FrSnAs (P63mc), (10-10) surface, 14.6 Å film
functional: HISS+SOC
remark: doubtful: it includes the strain energy of another functional's geometry
γ<sub>surf</sub>: 0.43 J/m²

SrCa3Po4 (Pm-3m)
functional: vdW-DF-C09
hole effective mass (harmonic mean over directions): 0.224 mₑ
polycrystalline shear modulus in the Voigt-Reuss-Hill approximation: 22.78 GPa
Young's modulus E in the Hill approximation: 56.74 GPa
second-order elastic constant C<sub>11</sub>: 90.38 GPa
second-order elastic constant C<sub>12</sub>: 10.47 GPa

YScTa2Ir4Sb4 (P21), 2 + 2 superlattice
functional: r2SCAN+rVV10
computed band gap E<sub>g</sub>: 0.95 eV

Fm-3m RbF(100) on F-43m GaAs(100)
functional: r2SCAN+rVV10 with HSE06 band edges
band offset VBM(RbF) − VBM(GaAs): -5.14 eV
band offset CBM(RbF) − CBM(GaAs): 1.29 eV

Ag<sub>2</sub>CrV<sub>2</sub>S<sub>6</sub> (C2/m, no. 12)
functional: r2SCAN + SOC
MAE/V: 0.053 MJ/m³
anisotropy energy E<sub>ani</sub>: 0.024 meV per magnetic atom

Ta<sub>2</sub>Mn (I4/mmm, no. 139)
functional: MACE-MPA-0 (machine-learned potential)
remark: without LO-TO splitting
maximum zone-center phonon frequency (no LO-TO splitting): 221 cm^-1

C12H12Cl2GaN (P21)
functional: r2SCAN+rVV10
nitrogen electric field gradient (V<sub>zz</sub>): -6.74 ×10²¹ V/m²
electric field gradient asymmetry η at the nitrogen nucleus: 0.05
absolute value of the nuclear quadrupole coupling constant of nitrogen: 3.33 MHz
highest pure quadrupole resonance frequency of nitrogen: 2.54 MHz
gallium electric field gradient (V<sub>zz</sub>): -13.5 ×10²¹ V/m²
electric field gradient asymmetry η at the gallium nucleus: 0.37

SrVTeO6 (#149), evaluated at temperature T = 600 K
functional: r²SCAN
size of cubic forces relative to harmonic forces in per cent for classical thermal motion: 21
percent 4-phonon contribution to τ⁻¹ of heat-carrying phonons: 7
off-diagonal contribution to lattice thermal conductivity in percent: 27

CsTmS<sub>2</sub> (R-3m, no. 166)
functional: r2SCANh
net spin moment: 0.50 μB/atom

HP-Bi<sub>2</sub>O<sub>3</sub>
functional: HSE
volume per atom: 16.3 Å^3/atom
measured: Bi2O3 (P-421c): volume 16.91 Å³/atom (diffraction)

layered perovskite K<sub>2</sub>MgF<sub>4</sub>
functional: a hybrid's calculation of manganese's light (HSE06 ΔSCF on r2SCAN+U's structure, scaled to measurement)
emission energy E<sub>em</sub> of Mn²⁺: 2.038 eV

Pb4S2SeTe (P4mm)
functional: LDA
remark: without LO-TO splitting
maximum zone-center phonon frequency (no LO-TO splitting): 204 cm^-1